First-principles data

[DFT (r2SCAN)] CdMnTe2 (space group P3m1), (11-20) surface, 9.0 Å film (remark: not the ground state): largest local magnetic moment (spin contribution) = 4.433 μB
[DFT (PBE)] NaGe₃P₃ (space group Pmc2₁), neutral missing phosphorus atom (V_P) (site 3 of 3), 28 atoms/cell (remark: doubtful: the cell, or its vacuum, may be too small for this result): largest local magnetic moment (spin contribution) = 0.074 μB
[DFT (PBE)] hexagonal La₂O₃ (space group P3̄m1), nitrogen substituting for oxygen (N_O) (6-fold site), substitution level 1/18 (remark: doubtful): largest local magnetic moment (spin contribution) = 0.780 μB
[DFT (r2SCAN)] MnNiAlSi (110) (space group F4̄3m), d_slab = 4.0 Å: largest local magnetic moment (spin contribution) = 3.469 μB
[DFT (r2SCAN)] vacancy-ordered double perovskite Cs2MoCl6 (space group Fm-3m), (111) surface, 12.2 Å film: largest local magnetic moment (spin contribution) = 1.371 μB
[PBE+U] Gd₂Cd₆Si₃ (space group P6̄2m): largest local magnetic moment (spin contribution) = 6.940 μB
[DFT (PBE)] MnSe (space group I4̄m2), -2% biaxial strain parallel to (110): largest local magnetic moment (spin contribution) = 4.000 μB, energy relative to the unstrained structure = 2.570 meV per atom, average in-plane stress (σxx + σyy)/2 (tensile > 0) = -0.803 GPa
[PBE+U] Cu₄NiF₇ (space group F4̄3m): largest local magnetic moment (spin contribution) = 1.830 μB
[DFT (PBE)] HgMnTe₂ (space group Cm): largest local magnetic moment (spin contribution) = 4.645 μB
[DFT (PBEsol)] epsilon-FeSi (001) (space group P2₁3), d_slab = 6.6 Å: largest local magnetic moment (spin contribution) = 1.576 μB
[DFT (PBE)] TiNiSn (space group F4̄3m), same cell size and shape as HfNiSn: largest local magnetic moment (spin contribution) = 0.000 μB
[DFT (PBEsol)] Tl2MnGeTe4 (space group I-42m): largest local magnetic moment (spin contribution) = 3.947 μB
[HSEsol] GaTe, neutral gallium on the tellurium site (Ga_Te) in a sheet, 36 atoms/cell: largest local magnetic moment (spin contribution) = 0.148 μB
[hybrid DFT (HSE06)] TiBr₂ (space group Fm3̄m): largest local magnetic moment (spin contribution) = 1.683 μB
[DFT (PBE)] LiNiO2 (space group C2/m), (100) surface, 4.8 Å film: largest local magnetic moment (spin contribution) = 0.636 μB
[DFT (r2SCAN)] CaAgCrF₆ (space group P3̄1c): largest local magnetic moment (spin contribution) = 2.870 μB
[DFT (LDA)] MnNiAs₂S₆ (space group C2): largest local magnetic moment (spin contribution) = 1.337 μB
[LDA (VWN)] CdCl2-type NiI₂ (space group R3̄m), sheet, 3L (remark: not the ground state): largest local magnetic moment (spin contribution) = 1.159 μB
[WC] GdC (space group Fm3̄m): largest local magnetic moment (spin contribution) = 6.904 μB
[LDA+U] lambda-MnO₂, ferromagnetic (001) planes stacked antiferromagnetically: largest local magnetic moment (spin contribution) = 2.995 μB [measured: MnO2 (P42/mnm): ordered moment = 2.34 μB (for Mn)]
[DFT (r2SCAN)] normal spinel NiAl₂O₄: largest local magnetic moment (spin contribution) = 1.584 μB
[PW91] rutile MnF₂, +2.4% biaxial strain parallel to (001) (remark: not the ground state): largest local magnetic moment (spin contribution) = 4.694 μB, energy relative to the unstrained structure = 5.376 meV per atom, average in-plane stress (σxx + σyy)/2 (tensile > 0) = 2.591 GPa [measured: unstrained MnF2 (rutile, P42/mnm): ordered moment = 5 μB (for Mn)]
[DFT (PBE)] PbMn5SeTe5 (space group P3m1), on the lattice of PbMg5SeTe5: largest local magnetic moment (spin contribution) = 4.376 μB
[DFT (PBE)] SrMn2O4 (space group C2/c): largest local magnetic moment (spin contribution) = 2.949 μB
[rSCAN] TaNbCo₄ (space group F4̄3m), magnetic ordering: ferromagnetic (remark: doubtful): largest local magnetic moment (spin contribution) = 1.392 μB
[DFT (PBEsol)] Cr₃AlO₄Cl₄, sheet: largest local magnetic moment (spin contribution) = 2.703 μB
[DFT (PBE)] HfZr₃O₈ (space group P4̄m2), tantalum substituting for zirconium (Ta_Zr) (site 2 of 2), x_Ta = 16.7% (remark: doubtful): largest local magnetic moment (spin contribution) = 0.573 μB
[DFT (r2SCAN)] Ca2LaRuO6 (space group R-3), on the lattice of Ba2LaRuO6: largest local magnetic moment (spin contribution) = 1.712 μB
[PBE+U] Li₃Mn₃O₄F₄ (space group C2/m): largest local magnetic moment (spin contribution) = 3.930 μB
[DFT (LDA)] CuZn₂O₃ (space group I4/mmm): largest local magnetic moment (spin contribution) = 0.000 μB
[SCAN] MnBr₂ (space group C2/m): largest local magnetic moment (spin contribution) = 4.402 μB [measured: MnBr2 (trigonal, P-3m1): ordered moment = 5 μB (for Mn, 1.35 K)]
[TPSS] half-Heusler VFeSb, same cell size and shape as NbFeSb: largest local magnetic moment (spin contribution) = 0.003 μB